Computed values

With r²SCAN, of the electrons alone, we obtain for Ta2O3Cl4 (space group C2/m) a Δn of 0.210 and a refractive index of 1.945.
With r²SCAN, of the electrons alone, we obtain for RbBa2LuS4 (space group Cmmm) a Δn of 0.060 and a refractive index of 2.123.
Calculations on SrCa(O2)2 (space group P2/c) with HSE06, of the electrons alone, at long wavelengths yield a Δn of 0.124 and a refractive index of 1.698.
With r²SCAN, of the electrons alone, at long wavelengths, we obtain for cristobalite-type BPO4 (space group I-4) a Δn of 0.008 and a refractive index of 1.600. Experimentally, it has a size of the birefringence of 0.0056 (at 589 nm) and a refractive index of 1.597 (high-cristobalite type, at 589 nm, mean index).
With r²SCAN, of the electrons alone, at long wavelengths, we obtain for K2Li2Be3F10 (space group P21212) a Δn of 0.016 and a refractive index of 1.292.
Calculations on Hg(SCN)2 (space group C2/m) with r²SCAN, of the electrons alone, at long wavelengths yield a Δn of 0.647 and a refractive index of 1.969.
With r²SCAN+U, of the electrons alone, at long wavelengths, we obtain for LiCo3O5 (space group Cm) a Δn of 0.428 and a refractive index of 2.620.
With PBEsol+U, of the electrons alone, at long wavelengths, we obtain for type-a KCuF3 a Δn of 0.065 and a refractive index of 1.626.
Calculations on BeAlF5 (space group P321) with r²SCAN, of the electrons alone, at long wavelengths yield a Δn of 0.006 and a refractive index of 1.338.
Calculations on BaMgHF3 (space group Cmc21) with r²SCAN, of the electrons alone, at long wavelengths yield a Δn of 0.040 and a refractive index of 1.594.
Calculations on TlLaSnCl6 (space group P3) with r²SCAN, of the electrons alone, at long wavelengths yield a Δn of 0.057 and a refractive index of 2.089.
Calculations on BeAl2Te4 (space group I-4) with r²SCAN, of the electrons alone, at long wavelengths yield a Δn of 0.002 and a refractive index of 2.687.
With r²SCAN, of the electrons alone, at long wavelengths, we obtain for SrB2C2 (space group I4/mcm) a Δn of 1.093 and a refractive index of 3.420.
Calculations on Ti2O3(C2O4) (space group C2/m) with r²SCAN, of the electrons alone yield a Δn of 0.206 and a refractive index of 1.750.
With r²SCAN, of the electrons alone, we obtain for TaNbO2Cl4 (space group P-1) a Δn of 0.548 and a refractive index of 2.224.
Calculations on CaUO4 (space group R-3m) with r²SCAN, of the electrons alone, at long wavelengths yield a Δn of 0.298 and a refractive index of 2.374.
With r²SCAN, of the electrons alone, we obtain for SrI2 (space group Fm-3m) a Δn of 0.000 and a refractive index of 1.912. In the lab, SrI2 (Pbca) shows a refractive index of 2.05 (at 435 nm, Eu-doped).
With r²SCAN, of the electrons alone, at long wavelengths, we obtain for Sb3S4Cl (space group P21) a Δn of 0.943 and a refractive index of 3.061.
Calculations on TlLaS2 (space group R-3m) with r²SCAN, of the electrons alone, at long wavelengths yield a Δn of 0.021 and a refractive index of 2.524.
Calculations on TlInS2-II with r²SCAN, of the electrons alone, at long wavelengths yield a Δn of 0.391 and a refractive index of 2.980. As measured, TlInS2 (C2/c) has a refractive index of 2.7 (at 700 nm, in the basal plane, 300 K, reflection and transmission).
Calculations on KLaS2 (space group P63/mmc) with r²SCAN, of the electrons alone, at long wavelengths yield a Δn of 0.253 and a refractive index of 2.093.
Calculations on Na5PS4Cl2 (space group Amm2) with r²SCAN, of the electrons alone, at long wavelengths yield a Δn of 0.062 and a refractive index of 1.744.
Calculations on Hf(BO3)F (space group Pmma) with HSE06, of the electrons alone, at long wavelengths yield a Δn of 0.285 and a refractive index of 1.659.
With r²SCAN, of the electrons alone, at long wavelengths, we obtain for AlB2P3O12 (space group Cc) a Δn of 0.003 and a refractive index of 1.454.